{"compound": "tetragonal CoB", "space_group": "I41/amd, no. 141", "method": "DFT (LDA)", "volume [Å³/atom]": 7.4, "experimental value": "CoB (Pnma): volume 7.86 Å³/atom (diffraction)"}
{"compound": "tetragonal ReV7", "space_group": "I4/mmm, no. 139", "method": "PET-OMat-S (machine-learned potential)", "volume [Å³/atom]": 13.6}
{"compound": "orthorhombic BeNa2S2", "space_group": "Ibam, no. 72", "method": "DFT-r2SCAN", "volume [Å³/atom]": 18.3}
{"compound": "monoclinic Sn2NbZrS8", "space_group": "Pm, no. 6", "method": "rev-vdW-DF2", "volume [Å³/atom]": 22.6}